{"compound": "B1 MnO", "experiment": "highest zone-centre phonon = 292 cm⁻¹ (antiferromagnetic, rhombohedrally distorted rocksalt, single crystal, 5 K, far-infrared reflectivity)", "method": "harmonic phonons (r2SCAN+U, with PBEsol+U's Born charges)", "minimum Γ-point optical phonon frequency using r2SCAN with a Hubbard U correction (imaginary modes negative) [cm^-1]": 240, "r2SCAN+U maximum zone-center phonon frequency without the nonanalytic correction [cm^-1]": 286, "lowest vibrational frequency among modes that double the unit cell (r2SCAN with Hubbard U, negative for an unstable mode) [cm^-1]": 135, "r2SCAN+U most negative phonon frequency (0 if no imaginary modes) [cm^-1]": 0, "maximum phonon frequency ω_max calculated with r²SCAN+U [cm^-1]": 532, "⟨ωph⟩ (r2SCAN+U) [cm^-1]": 267}